Calculated properties

r²SCAN gives Ga5CoTb [No. 123] a V/N of 17 Å³ per atom.

MACE-MPA-0 (machine-learned potential) gives K2AuBrCl3 [Amm2] a V/N of 33 Å³ per atom.

r²SCAN gives Hf2CuSi3 [Imma] a V/N of 16 Å³ per atom.

r²SCAN gives ordered HfSb0.75As0.25Bi [No. 107] a V/N of 26 Å³ per atom.

r²SCAN predicts that AgCu2La2 [No. 65] has a V/N of 23 Å³ per atom.

PBEsol predicts that Sn2CuNiCo [No. 156] ((11-20) in-plane biaxial strain of +1%) has a V/N of 16 Å³ per atom.

r2SCAN+rVV10 predicts that SnBi2Te5 [No. 12] has a V/N of 34 Å³ per atom.

r²SCAN gives Pt4FeY2Ge3 [No. 115] a V/N of 18 Å³ per atom.

Experimentally, CeRbS2 (R-3m) has a volume of 29.77 Å³/atom (293 K, diffraction). SevenNet-0+D3(BJ) (machine-learned potential) predicts that CeRbS2 [No. 166] has a V/N of 29 Å³ per atom.

rev-vdW-DF2 predicts that Mo2C [No. 164] has a V/N of 12 Å³ per atom.

PBEsol predicts that CdB2O4 [No. 87] (-1.2% axial strain in the [001] direction) has a V/N of 10 Å³ per atom.

vdW-DF-cx gives Heusler Pd2TiSn [Fm-3m] a V/N of 16 Å³ per atom.

r²SCAN predicts that Nb6MnRh [Pm-3] has a V/N of 17 Å³ per atom.

r²SCAN gives Sr3Mg2CdZn3Sb6 [Pnma] a V/N of 29 Å³ per atom.

Experimentally, Pt3Co (Pm-3m) has a volume of 14.06 Å³/atom (diffraction). r²SCAN gives Pt3Co [No. 194] a V/N of 15 Å³ per atom.

In the lab, K3Fe(CN)6 (Pbcn) shows a volume of 18.28 Å³/atom (diffraction). r²SCAN gives K3Fe(CN)6 [P21/c] a V/N of 18 Å³ per atom.